DFT results

r2SCAN+U gives WScF<sub>6</sub> (space group R-3) an elastic shear modulus of 16.9 GPa, an elastic modulus of 34.4 GPa, a Poisson ratio of 0.02, a calculated density of 4.74 g/cm3, an incompressibility K of 7.9 GPa and a universal anisotropy index (5G_V/G<sub>R</sub> + K<sub>V</sub>/K<sub>R</sub> − 6) of 11.

r2SCAN gives epsilon-Fe2N-type W<sub>2</sub>C an elastic shear modulus of 173 GPa, an elastic modulus of 446 GPa, a Poisson ratio of 0.29, a calculated density of 16.9 g/cm3, an incompressibility K of 354 GPa and a universal anisotropy index (5G_V/G<sub>R</sub> + K<sub>V</sub>/K<sub>R</sub> − 6) of 0.20. Experiment gives it a Young's modulus of 444 GPa (polycrystal, extrapolated to zero porosity from the density dependence) and a Poisson's ratio of 0.286 (polycrystal). Experiment gives W2C (phase not stated) a density of 17.15 g/cm³ (given as specific gravity).

r2SCAN gives Ag2Te4O11 (space group P-1) an elastic shear modulus of 40.3 GPa, an elastic modulus of 106 GPa, a Poisson ratio of 0.31, a calculated density of 6.66 g/cm3, an incompressibility K of 89.0 GPa and a universal anisotropy index (5G_V/G<sub>R</sub> + K<sub>V</sub>/K<sub>R</sub> − 6) of 4.3.

r2SCAN gives BaAl<sub>2</sub>P<sub>4</sub>O<sub>14</sub> (space group P-1) an elastic shear modulus of 59.3 GPa, an elastic modulus of 139 GPa, a Poisson ratio of 0.17, a calculated density of 3.36 g/cm3, an incompressibility K of 67.1 GPa and a universal anisotropy index (5G_V/G<sub>R</sub> + K<sub>V</sub>/K<sub>R</sub> − 6) of 0.31.

r2SCAN predicts that AlCr<sub>2</sub>Ge<sub>3</sub> (space group C2) has an elastic shear modulus of 70 GPa and an elastic modulus of 160 GPa.

r2SCAN predicts that MoNa<sub>3</sub>O<sub>4</sub>Cl (space group P4/nmm) has an elastic shear modulus of 23.7 GPa, an elastic modulus of 59.3 GPa, a Poisson ratio of 0.25, a calculated density of 2.98 g/cm3, an incompressibility K of 39.5 GPa and a universal anisotropy index (5G_V/G<sub>R</sub> + K<sub>V</sub>/K<sub>R</sub> − 6) of 0.07.

r2SCAN gives PdSc<sub>6</sub>P<sub>2</sub>S<sub>3</sub> (space group C2/m) an elastic shear modulus of 56.2 GPa, an elastic modulus of 142 GPa, a Poisson ratio of 0.26, a calculated density of 4.01 g/cm3, an incompressibility K of 99.6 GPa and a universal anisotropy index (5G_V/G<sub>R</sub> + K<sub>V</sub>/K<sub>R</sub> − 6) of 0.59.

r2SCAN predicts that SnO(SO4) (space group C2/c) has an elastic shear modulus of 32 GPa and an elastic modulus of 83 GPa.